First-principles data

Compound & Symmetry & expt. & Theory & Remark & Result \\
\hline
fluorine & Cmce, no. 64 & - & r2SCAN+rVV10 shifted to the HSE06 gap & - & long-wavelength refractive index 1.39; electronic contribution to the dielectric constant 1.94; index of refraction n for 589 nm light 1.40; optical birefringence (λ → ∞) 0.348; birefringence Δn at 589 nm 0.362; Abbe no. 62 \\
LiRb₂SbF₆ & Fm3̄m, no. 225 & - & r2SCAN shifted to the HSE06 gap & - & long-wavelength refractive index 1.62; electronic contribution to the dielectric constant 2.62; index of refraction n for 589 nm light 1.64; Abbe no. 34; direct absorption onset at α = 1 μm⁻¹ 5.78 eV; calculated offset of the absorption onset above the band gap 0.34 eV \\
ReK₂Br₄Cl₂ & C2/m, no. 12 & - & r2SCAN+rVV10 shifted to the HSE06 gap & - & long-wavelength refractive index 1.95; electronic contribution to the dielectric constant 3.79; index of refraction n for 589 nm light 2.03; optical birefringence (λ → ∞) 0.081; birefringence Δn at 589 nm 0.109; Abbe no. 13 \\
C₁₁H₁₂Cl₂ & P1̄, no. 2 & - & r2SCAN+rVV10 shifted to the HSE06 gap & - & long-wavelength refractive index 1.74; electronic contribution to the dielectric constant 3.02; index of refraction n for 589 nm light 1.77; optical birefringence (λ → ∞) 0.198; birefringence Δn at 589 nm 0.221; Abbe no. 33 \\
Ba₂BiCmO₆ & P2₁/c, no. 14 & - & r2SCAN shifted to the HSE06 gap & - & long-wavelength refractive index 2.20; electronic contribution to the dielectric constant 4.85; index of refraction n for 589 nm light 2.38; optical birefringence (λ → ∞) 0.032; birefringence Δn at 589 nm 0.041; direct absorption onset at α = 1 μm⁻¹ 2.64 eV \\
UCrKO₆ & P2₁/c, no. 14 & - & r2SCAN+U shifted to the HSE06 gap & - & long-wavelength refractive index 1.95; electronic contribution to the dielectric constant 3.80; index of refraction n for 589 nm light 2.01; optical birefringence (λ → ∞) 0.113; birefringence Δn at 589 nm 0.101; Abbe no. 20 \\
Pb3Zn3V2TeO14 & P321 & Pb3Zn3V2TeO14 (cheremnykhite): refractive index = 1.997 (at 589 nm, greatest principal value) & r2SCAN shifted to the HSE06 gap & - & long-wavelength refractive index 2.04; electronic contribution to the dielectric constant 4.17; index of refraction n for 589 nm light 2.10; optical birefringence (λ → ∞) 0.009; birefringence Δn at 589 nm 0.010; Abbe no. 26 \\
C₉H₈AgN₅O₃S₂ & P2₁, no. 4 & - & r2SCAN+rVV10 shifted to the HSE06 gap & - & long-wavelength refractive index 1.87; electronic contribution to the dielectric constant 3.52; index of refraction n for 589 nm light 1.93; optical birefringence (λ → ∞) 0.282; birefringence Δn at 589 nm 0.316; Abbe no. 23 \\
K3Ni2Cl7 & I4/mmm & - & r2SCAN+U shifted to the HSE06 gap & - & long-wavelength refractive index 1.76; electronic contribution to the dielectric constant 3.08; index of refraction n for 589 nm light 1.80; optical birefringence (λ → ∞) 0.013; birefringence Δn at 589 nm 0.018; Abbe no. 25 \\
TaCoSr₂O₆ & Fm3̄m, no. 225 & - & r2SCAN+U shifted to the HSE06 gap & - & long-wavelength refractive index 2.16; electronic contribution to the dielectric constant 4.66; index of refraction n for 589 nm light 2.22; Abbe no. 25; direct absorption onset at α = 1 μm⁻¹ 4.08 eV; calculated offset of the absorption onset above the band gap 0.11 eV \\
AlCuGe₂S₆ & C2/c, no. 15 & - & r2SCAN shifted to the HSE06 gap & - & long-wavelength refractive index 2.46; electronic contribution to the dielectric constant 6.04; index of refraction n for 589 nm light 2.67; optical birefringence (λ → ∞) 0.033; birefringence Δn at 589 nm 0.044; direct absorption onset at α = 1 μm⁻¹ 2.62 eV \\
cesium hexafluoroplatinate(IV) & Fm3̄m, no. 225 & Cs2PtF6 (P-3m1): refractive index = 1.542 (powder, at 589 nm, along c, grain immersion in white light) & r2SCAN shifted to the HSE06 gap & - & long-wavelength refractive index 1.55; electronic contribution to the dielectric constant 2.41; index of refraction n for 589 nm light 1.57; Abbe no. 59; direct absorption onset at α = 1 μm⁻¹ 7.32 eV; calculated offset of the absorption onset above the band gap 2.31 eV \\
BaY2Si3O10 & P21/m & - & r2SCAN shifted to the HSE06 gap & - & long-wavelength refractive index 1.71; electronic contribution to the dielectric constant 2.94; index of refraction n for 589 nm light 1.73; optical birefringence (λ → ∞) 0.022; birefringence Δn at 589 nm 0.023; Abbe no. 63 \\
PtC₁₀N₂H₈Br₂Cl₂ & P1̄, no. 2 & - & r2SCAN+rVV10 shifted to the HSE06 gap & - & long-wavelength refractive index 1.92; electronic contribution to the dielectric constant 3.70; index of refraction n for 589 nm light 1.99; optical birefringence (λ → ∞) 0.392; birefringence Δn at 589 nm 0.444; Abbe no. 20 \\
CaPbTi2O6 & Amm2 & - & r2SCAN shifted to the HSE06 gap & - & long-wavelength refractive index 2.21; electronic contribution to the dielectric constant 4.87; index of refraction n for 589 nm light 2.28; optical birefringence (λ → ∞) 0.017; birefringence Δn at 589 nm 0.011; Abbe no. 24 \\
Ba2SmRuO6 & Fm-3m & - & r2SCAN shifted to the HSE06 gap & 4f levels left out & long-wavelength refractive index 2.25; electronic contribution to the dielectric constant 5.06; index of refraction n for 589 nm light 2.39; direct absorption onset at α = 1 μm⁻¹ 2.96 eV; calculated offset of the absorption onset above the band gap 0.73 eV; direct absorption onset at α = 10 μm⁻¹ 3.05 eV \\
ThPaSbN2 & I4mm & - & r2SCAN shifted to the HSE06 gap & - & long-wavelength refractive index 4.20; electronic contribution to the dielectric constant 17.6; index of refraction n for 589 nm light 4.16; optical birefringence (λ → ∞) 0.715; birefringence Δn at 589 nm 0.354; direct absorption onset at α = 1 μm⁻¹ 0.70 eV \\
AuTiF6 & P-1 & - & r2SCAN+U+rVV10 shifted to the HSE06 gap & - & long-wavelength refractive index 1.74; electronic contribution to the dielectric constant 3.03; index of refraction n for 589 nm light 1.80; optical birefringence (λ → ∞) 0.140; birefringence Δn at 589 nm 0.173; Abbe no. 13 \\
BiNF₃ & C2/c, no. 15 & - & r2SCAN shifted to the HSE06 gap+SOC & - & long-wavelength refractive index 1.66; electronic contribution to the dielectric constant 2.75; index of refraction n for 589 nm light 1.68; optical birefringence (λ → ∞) 0.103; birefringence Δn at 589 nm 0.109; Abbe no. 37 \\
BiLa₃Rb₄S₈ & R3̄m, no. 166 & - & r2SCAN shifted to the HSE06 gap+SOC & - & long-wavelength refractive index 2.28; electronic contribution to the dielectric constant 5.18; index of refraction n for 589 nm light 2.44; optical birefringence (λ → ∞) 0.152; birefringence Δn at 589 nm 0.210; Abbe no. 8.7 \\
NaLa2PaN4 & Fmm2 & - & r2SCAN shifted to the HSE06 gap & - & long-wavelength refractive index 2.62; electronic contribution to the dielectric constant 6.87; index of refraction n for 589 nm light 2.89; optical birefringence (λ → ∞) 0.120; birefringence Δn at 589 nm 0.105; direct absorption onset at α = 1 μm⁻¹ 2.19 eV \\
ikaite (CaCO₃·6H₂O) & - & refractive index = 1.545 (ikaite, at 589 nm, greatest principal value) & r2SCAN+rVV10 shifted to the HSE06 gap & - & long-wavelength refractive index 1.53; electronic contribution to the dielectric constant 2.34; index of refraction n for 589 nm light 1.54; optical birefringence (λ → ∞) 0.092; birefringence Δn at 589 nm 0.096; Abbe no. 78 \\
VRhMnO₆ & P3̄1c, no. 163 & - & r2SCAN+U shifted to the HSE06 gap & - & long-wavelength refractive index 3.48; electronic contribution to the dielectric constant 12.1; index of refraction n for 589 nm light 4.90; optical birefringence (λ → ∞) 0.113; birefringence Δn at 589 nm 0.500; direct absorption onset at α = 1 μm⁻¹ 1.80 eV \\
BaNiO2 & Cmcm & - & r2SCAN+U shifted to the HSE06 gap & - & long-wavelength refractive index 2.10; electronic contribution to the dielectric constant 4.43; index of refraction n for 589 nm light 2.20; optical birefringence (λ → ∞) 0.184; birefringence Δn at 589 nm 0.256; direct absorption onset at α = 1 μm⁻¹ 2.89 eV \\